Simulation summary

| Formula | Symmetry | measured | Theory | Result |
|---|---|---|---|---|
| reidite (ZrSiO4) | I41/a | ZrSiO4 (I41/amd): band gap 7.1 eV (estimate from synchrotron-excited luminescence spectra) | SCAN | calculated band gap 4.74 eV |
| Ti6IrCu | I4/mmm | - | DFT-r2SCAN | Fermi-level DOS projected onto Ti 3d orbitals (per eV per Ti atom) 1.03; Fermi-level DOS projected onto Ir 5d orbitals (per eV per Ir atom) 0.23; Fermi-level DOS projected onto Cu 3d orbitals (per eV per Cu atom) 0.063 |